Computed values

formula; symmetry; expt.; theory; remark; result
Fe1 La2 O6; P-1; -; r²SCAN; -; "largest local moment 1.27 μ_B; volume magnetization μ0M 0.00 T; energy of the lowest non-ferromagnetic order relative to the ferromagnetic state -9 meV per magnetic atom"
α-MnMoO4-type chromium orthovanadate; -; CrVO4 (CrVO4 type, Cmcm): ordered moment = 2.1 μB (for Cr, neutron diffraction); r2SCAN+U; -; "largest local moment 2.34 μ_B; volume magnetization μ0M 0.00 T; energy of the lowest non-ferromagnetic order relative to the ferromagnetic state -3 meV per magnetic atom"
Mn4 Ni1 Sb4; P6₃/mmc; -; r²SCAN; -; "largest local moment 3.92 μ_B; volume magnetization μ0M 0.98 T; magnitude of the spin polarization at the Fermi level 10 %; energy of the lowest non-ferromagnetic order relative to the ferromagnetic state 80 meV per magnetic atom"
Sr2Co2N3; Pmmm; -; r²SCAN; the magnetic order is undecided; "largest local moment 1.39 μ_B; volume magnetization μ0M 0.00 T; magnitude of the spin polarization at the Fermi level 0.00 %; energy of the lowest non-ferromagnetic order relative to the ferromagnetic state -205.3 meV per magnetic atom"
Co2HfSnO6; Pna21; -; r2SCAN+U+rVV10; the magnetic order is undecided; "largest local moment 2.54 μ_B; volume magnetization μ0M 0.00 T; energy of the lowest non-ferromagnetic order relative to the ferromagnetic state -19 meV per magnetic atom"
cadmium ferrite (CdFe₂O₄); -; -; r2SCAN+U; -; "largest local moment 4.02 μ_B; volume magnetization μ0M 0.00 T; energy of the lowest non-ferromagnetic order relative to the ferromagnetic state -19 meV per magnetic atom"
orthorhombic MnCoSi; Pnma; ordered moment = 2.2 μB (for Mn, roughly, in the non-collinear state); r²SCAN; -; "largest local moment 3.37 μ_B; volume magnetization μ0M 1.28 T; magnitude of the spin polarization at the Fermi level 5 %; energy of the lowest non-ferromagnetic order relative to the ferromagnetic state 78 meV per magnetic atom"
Co2 Hf2 N5 Nb1; P6₃/mmc; -; r²SCAN; -; "largest local moment 2.08 μ_B; volume magnetization μ0M 0.00 T; energy of the lowest non-ferromagnetic order relative to the ferromagnetic state -33 meV per magnetic atom"